Values from experiment

CuH8C5O5 (P21/c, 76 atoms per cell, 294 K, diffraction) | measured | cell volume 674.4 Å³, or 8.87 Å³ per atom
ZnSnSb2 (chalcopyrite, I-42d, Z = 4) | measured | cell volume 495.3 Å³, or 30.96 Å³ per atom
Sr2B4Rh5 (Fmmm, Z = 4, diffraction) | measured | cell volume 644.1 Å³, or 14.64 Å³ per atom
CsSnI3 (cubic perovskite, Pm-3m, Z = 1, 478 K) | measured | cell volume 239 Å³, or 47.80 Å³ per atom
YbBi2ClO4 (P4/mmm, 8 atoms per cell) | measured | cell volume 129.7 Å³, or 16.21 Å³ per atom
NdGa3B4O12 (R32, hexagonal axes, 60 atoms per cell, diffraction) | measured | cell volume 586.3 Å³, or 9.77 Å³ per atom
H3NO4 (Pna21, Z = 4, diffraction) | measured | cell volume 294.3 Å³, or 9.20 Å³ per atom
TmMnO3 (hexagonal, P63cm, 30 atoms per cell) | measured | cell volume 365.4 Å³, or 12.18 Å³ per atom
BaTiO3 (P63/mmc, 30 atoms per cell, 296 K, diffraction) | measured | cell volume 396.2 Å³, or 13.21 Å³ per atom
FeTe (P63/mmc, Z = 2, diffraction) | measured | cell volume 70.67 Å³, or 17.67 Å³ per atom
MgF2 (P42/mnm, Z = 2, diffraction) | measured | cell volume 65.23 Å³, or 10.87 Å³ per atom
NdCo2Si2 (I4/mmm, 10 atoms per cell, diffraction) | measured | cell volume 155.4 Å³, or 15.54 Å³ per atom
InGaZn4O7 ((1,4)-type, P63/mmc, Z = 2) | measured | cell volume 307.2 Å³, or 11.81 Å³ per atom
CaCu3Ge4O12 (CaCu3Mn4O12 type, Im-3, Z = 2, X-ray diffraction) | measured | cell volume 373.6 Å³, or 9.34 Å³ per atom
AuMn (tetragonal, P4/mmm, 2 atoms per cell) | measured | cell volume 33.77 Å³, or 16.89 Å³ per atom
MgFe2O4 (spinel, Fd-3m, Z = 8, high-temperature form) | measured | cell volume 592.1 Å³, or 10.57 Å³ per atom